Computed values

crystal & space group & system & functional & remark & result & measured \\
\hline
CoPt$_{6}$Fe$_{5}$ & Cmmm, orthorhombic & - & r2SCAN & - & electronic density of states near the Fermi level (within about 0.4 eV) 0.539 states/eV per atom; spin polarisation in the vicinity of the Fermi level -47.02 %; maximum atom-resolved spin moment 3.294 μ_B & - \\
BaRh$_{2}$GeAs & I4mm, tetragonal & - & r2SCAN & - & volume-normalised absorption cross-section of a small spherical particle in water over 400–700 nm 19 μm²/μm³; volume-normalised absorption cross-section of a small spherical particle in water over 700–1350 nm 6.9 μm²/μm³ & - \\
SnSi3O8 & C2 & neutral Si vacancy (site 1 of 2), 24-atom cell & PBEsol & - & cell spin magnetic moment 4 μ_B; maximum atom-resolved spin moment 0.755 μ_B & - \\
Pt$_{9}$CuSb$_{2}$ & P4/mmm, tetragonal & - & r2SCAN & - & DOS at the Fermi level (SOC included) 0.50 per eV per atom & - \\
CoAuO$_{2}$ & P6$_{3}$/mmc, hexagonal & - & r2SCAN+U & - & mean force-constant self-term for Co 483 N/m; mean force-constant self-term for Au 204 N/m; mean force-constant self-term for O 286 N/m & - \\
Mo$_{2}$O$_{4}$(PO$_{4}$) & P2$_{1}$2$_{1}$2$_{1}$, orthorhombic & - & r2SCAN+U & - & Bader volume averaged over Mo sites 8.8 Å³; Bader volume averaged over P sites 2.8 Å³; Bader volume averaged over O sites 15.3 Å³ & - \\
BaCdIn$_{3}$ & I$\bar{4}$m2, tetragonal & ε_[100] = -2%, uniaxial & HSE06 & - & mean atomic volume 29.2 A^3/atom & - \\
Na$_{3}$Sn$_{2}$ClF$_{6}$ & R$\bar{3}$c, rhombohedral & - & PBEsol & - & mean atomic volume 17.0 A^3/atom & - \\
Pa$_{2}$O$_{2}$SeS$_{2}$ & R$\bar{3}$m, rhombohedral & - & HSE06 & - & calculated energy band gap 1.49 eV & - \\
Ti4Mo3Zn & Pmmm & - & r2SCAN & - & DOS at the Fermi level 1.09 per eV per atom & - \\
cubic CsAu(110)/hexagonal WSe$_{2}$(0001) & - & - & r2SCAN+rVV10 with HSE06 band edges & - & valence band lineup (CsAu measured from WSe$_{2}$) 1.02 eV; conduction band lineup (CsAu measured from WSe$_{2}$) 0.676 eV & - \\
BaSrSbF & P4/nmm & - & r2SCAN+D4 & doubtful & one-third of the trace of the high-frequency dielectric tensor 5.925; directionally averaged long-wavelength refractive index 2.434 & - \\
MnPd$_{2}$Pb & Fm$\bar{3}$m, cubic & (001) in-plane biaxial strain of +2.4%, no out-of-plane cell relaxation & TM & - & net magnetization 1.08 μ_B/atom & - \\
Nd$_{2}$Te$_{3}$ & Pnma, orthorhombic & evaluated at temperature T = 600 K & r2SCAN+rVV10 & - & median heat-carrier MFP 7.6 nm; median group speed of heat-conducting phonon modes 1.6 km/s; median phonon scattering time for heat-carrying modes 4.5 ps & - \\
Cs$_{3}$GaU$_{3}$S$_{8}$ & R$\bar{3}$m, rhombohedral & - & r2SCAN+rVV10 shifted to the HSE06 gap & - & calculated absorption onset energy minus bandgap 0.09 eV; energy at which direct absorption first reaches 10 per micrometre 1.41 eV; direct absorption coefficient at 589 nm 9.5 per μm; maximum theoretical PV efficiency for a 0.5-micrometer-thick absorber (direct absorption only) 30.7 % & - \\
MgSiO3 & Pbcn & - & r2SCAN & without LO-TO splitting & highest Γ-point phonon frequency 1159 cm^-1 & MgSiO3 (R-3): highest zone-centre phonon 802 cm⁻¹ (powder, 293 K, Raman spectroscopy) \\
Na$_{4}$Mn$_{2}$O$_{5}$ & Fddd, orthorhombic & - & r2SCAN+U & - & V$_{zz}$ at the Na nucleus 2.08 ×10²¹ V/m²; asymmetry parameter of the electric field gradient at Na 0.73; absolute value of the nuclear quadrupole coupling constant of sodium 5.23 MHz; frequency of the uppermost Na NQR line 2.84 MHz; V$_{zz}$ at the Mn nucleus 3.04 ×10²¹ V/m²; asymmetry parameter of the electric field gradient at Mn 0.78 & - \\
β-HfMo2O8 & C2/c & +1% biaxial strain in the (001) plane & r2SCAN & - & lowest Γ-point phonon frequency excluding acoustic modes (imaginary reported as negative) 68.44 cm^-1; one-third of the trace of the high-frequency dielectric tensor 4.440; directionally averaged long-wavelength refractive index 2.107 & - \\
PtTe$_{2}$–MoSe$_{2}$ monolayer interface & - & - & r2SCAN+rVV10 & - & work of separation without relaxation 0.289 J/m²; interfacial spacing 3.508 Å; contact work function 4.419 eV; ΔE$_{vac}$ on adding the sheet 0.032 eV & - \\
SrHfO$_{3}$ & R$\bar{3}$c, rhombohedral & free holes & HSE06 with spin–orbit coupling & - & maximum S²σ/τ at 300 K 35 ×10¹⁰ W/(m K² s); maximum S²σ/τ at 600 K 63 ×10¹⁰ W/(m K² s); maximum S²σ/τ at 900 K 76 ×10¹⁰ W/(m K² s) & - \\
RbCuWS$_{4}$ & P2$_{1}$/m, monoclinic & - & r2SCAN+rVV10 & - & calculated direct gap E$_{g}$,dir with spin-orbit coupling included 1.78 eV & - \\
stibnite Sb$_{2}$S$_{3}$ & - & free holes & HSE06 with spin–orbit coupling & - & Seebeck coefficient (1e+18 cm⁻³ doping, 300 K) 474 μV/K; Seebeck coefficient (1e+19 cm⁻³ doping, 300 K) 285 μV/K; Seebeck coefficient (1e+20 cm⁻³ doping, 300 K) 150 μV/K; Seebeck coefficient (1e+21 cm⁻³ doping, 300 K) 64 μV/K & - \\
ordered Sr$_{0.25}$Ca$_{0.75}$F$_{2}$ & Pm$\bar{3}$m, cubic & (2 2 1)-oriented surface, outermost layer half a plane of F, subsurface SrCa, from the bulk band edges & r2SCAN & - & surface electron affinity χ 0.09 eV & - \\
tetragonal CdSiAs$_{2}$(110)/tetragonal ZnGeAs$_{2}$(110) & - & - & r2SCAN+rVV10 with HSE06 band edges & not checked against measurements & valence band lineup (CdSiAs$_{2}$ measured from ZnGeAs$_{2}$) -0.28 eV; conduction band lineup (CdSiAs$_{2}$ measured from ZnGeAs$_{2}$) 0.15 eV & - \\